DFT results

According to HSE06 + SOC, holes in ordered Cd₀.₂Zn₀.₈O (No. 119) has an absolute Seebeck coefficient S(T = 300 K) at doping level N = 1e+18 cm⁻³ of 662 μV/K, an absolute Seebeck coefficient S(T = 300 K) at doping level N = 1e+19 cm⁻³ of 465 μV/K, an absolute Seebeck coefficient S(T = 300 K) at doping level N = 1e+20 cm⁻³ of 274 μV/K and an absolute Seebeck coefficient S(T = 300 K) at doping level N = 1e+21 cm⁻³ of 106 μV/K.

According to r2SCAN, the 119Sn Mössbauer spectrum of Ti6Sn2N (Fm-3m) has a chemical isomer shift of tin relative to SnO₂ or CaSnO₃ of 1.49 mm/s, a quadrupolar splitting for Sn of 0.00 mm/s, an electric field gradient Vzz at Sn of 0.019 ×10²¹ V/m² and a Sn quadrupolar asymmetry parameter ηQ of 0.00.

According to r2SCAN + SOC, Al3BC3 (P63/mmc) has a valence-band spin-splitting energy of 0.00 meV, a linear-in-k valence-band spin-splitting parameter of 0.00 eV Å, a CB spin splitting of 0.00 meV and a k-linear conduction-band spin-splitting coefficient of 0.00 eV Å.

At the r2SCAN level, the Ca–Ru antisite pair in Ca₄RuO₆ (No. 167) (charge: 0) shows a site-exchange energy for two neighboring atoms of 3.27 eV.

At the r2SCAN level, LiCuNpS3 (Cmcm) shows an energy above hull (E_hull) of 6 meV atom⁻¹, an energy of cohesion of 4.51 eV atom⁻¹, a volumetric mass density of 5.53 g/cm³ and a heat of formation with spin-orbit effects included of -1.390 eV atom⁻¹.

At the r2SCAN+U level, Na4Ni7(PO4)6 (Cm) shows a magnetic moment per atom of 0.00 μB/atom.

According to r2SCAN with HSE06 band edges, a CoSi₂/H-terminated diamond(001) Schottky junction (remark: this method failed its lab check) has a ΦBn of 4.88 eV and a ΦBp of 0.41 eV.

At the r2SCAN level, ZrTi₂Nb (No. 11) shows a magnetic moment per atom of 0.00 μB/atom.

At the r2SCAN+rVV10 level, InCrS₃ (No. 36) shows an in-plane electron mass of 8.9 m_0, an n-type DOS effective mass of 9.0 m_0, a conduction-band effective DOS at room temperature of 6.8e+20 cm⁻³, a CB1–CB2 separation within the CBM spin channel of 0.17 eV, a hole effective mass mh* of 0.80 m_0 and an in-plane mh* of 1.6 m_0.

According to PBEsol, Ti₅Ga (No. 65) has a lowest optical phonon frequency at Γ (imaginary shown as negative) of 153.2 cm⁻¹.

At the r2SCAN level, Er6Cu16Al7 (Fm-3m) shows an E_f of -0.42 eV atom⁻¹.

At the LAK level, Tl₂Ga₂S₃Te (No. 156) shows a calculated direct band gap of 0.520 eV.

At the PBEsol level, Na₅BiO₅ (No. 12) shows an E_f of -1.40 eV atom⁻¹.

At the r2SCAN, at 300 K with vibrations level, Ta₅Ga₂C₃ (No. 166) shows a r2SCAN volume at room temperature including vibrational effects of 13.64 Å³/atom.

At the r2SCAN level, MnAl3 (P42/mnm) shows an interband contribution to ε2 at 0.5 eV of 9.4, an interband contribution to ε2 at 0.75 eV of 14, an interband contribution to ε2 at 1 eV of 19, an interband contribution to ε2 at 1.25 eV of 20, an interband contribution to ε2 at 1.5 eV of 19 and an interband contribution to ε2 at 2 eV of 20.

At the a learned potential level, a-Sr₀.₅₁Si₀.₄₉O₁.₀₁N₀.₃₂ shows a specific mass of 3.731 g/cm³, a number density (ρN) of 66.193 atoms/nm³ and an average cation CN of 5.464.

According to PBEsol, Cu₂ZnGeTe₄ (No. 121) (uniaxial strain ∥ [100]: -1.5%) has a lowest optical phonon frequency at Γ (imaginary shown as negative) of 50.90 cm⁻¹.

According to r2SCAN, Hf₂RhAg₃ (No. 99) has a Hf–Rh nearest-neighbor distance of 2.75 Å, a Hf–Ag nearest-neighbor distance of 2.79 Å and a dNN(Ag–Ag) of 2.83 Å.

At the r2SCAN level, Fe₂GeO₅ (No. 141) shows a largest altermagnetic band splitting of 0.53 eV, a mean altermagnetic spin-splitting energy ⟨ΔE⟩ of 0.105 eV and a stabilization energy of the best altermagnetic state over the best non-altermagnetic state of 2.1 meV per magnetic atom.

According to r2SCAN+D4, CuGa₂O₃(OH) (No. 14) has a bulk modulus of 146 GPa.

At the r2SCAN level, Ti₆CrRu₅ (No. 71) shows an average Ti Bader charge of 1.38 e, an average Cr Bader charge of -0.30 e and an average Ru Bader charge of -1.59 e.

At the r2SCAN level, BaTiO₃ (BTO) (No. 11) shows an energy above hull (E_hull) of 74 meV atom⁻¹, an energy of cohesion of 6.38 eV atom⁻¹ and a volumetric mass density of 4.03 g/cm³. As measured, BaTiO3 (P4mm) has a density of 6.017 g/cm³ (theoretical (fully dense) density).

According to r2SCAN, face-centered cubic hafnium (spin polarisation off) has a calculated VBM–CBM gap of 0.00 eV. Experimentally, Hf (P63/mmc) has a band gap of 0 eV (a metal, no gap).

At the r2SCAN level, Tb5Zn2Sb (I4/mcm) shows a shear modulus of 33 GPa and an E of 84 GPa.

According to r2SCAN, half-Heusler MnPtSn (F-43m) has a Mn–Pt nearest-neighbor distance of 2.69 Å and a Pt–Sn nearest-neighbor distance of 2.69 Å.

According to GW (G0W0@r2SCAN), Sr2CuInO3S (P4/nmm) has a spectral weight of the quasiparticle peak at the VBM of 0.73 and a Z_CBM of 0.82.

According to r2SCAN, a (111)-oriented surface of full-Heusler Ru₂MnSi (terminated by half a plane of Si, with Ru beneath) has an average surface stress (fxx + fyy)/2 (positive in tension) of 0.6 N/m.

At the HSE06 + SOC level, CaPtGe₂ (No. 71) shows a S_undoped(300 K) of -3 μV/K, a S_undoped(600 K) of -6 μV/K and a S_undoped(900 K) of -9 μV/K.

At the HSE06 + SOC level, ordered Cd₀.₈Zn₀.₂Se (No. 160) shows a thermopower of the undoped material at 900 K assuming DOS-proportional scattering of -812 μV/K.

At the r2SCAN level, V₁₀Ge₆C (No. 162) shows a number of electrons in occupied 2p states per C atom of 3.3 and a barycentre of the filled part of the C 2p band referenced to the Fermi energy of -4.50 eV.

At the r2SCAN+rVV10 level, Fe₅B₂ (No. 65) shows a max. atomic moment of 2.82 μB, a saturation magnetic polarisation Js of 2.10 T, a magnitude of the spin polarization at the Fermi level of 7 % and an energy by which FM order is favored over the best competing order of 33 meV per magnetic atom.

According to r2SCAN, Ba7Ca5 (Cmmm) has a shear modulus of 4.7 GPa, an E of 12.3 GPa, a Poisson's ratio of 0.30, a volumetric mass density of 2.89 g/cm³, a hydrostatic bulk modulus of 10.5 GPa and an AU of 12.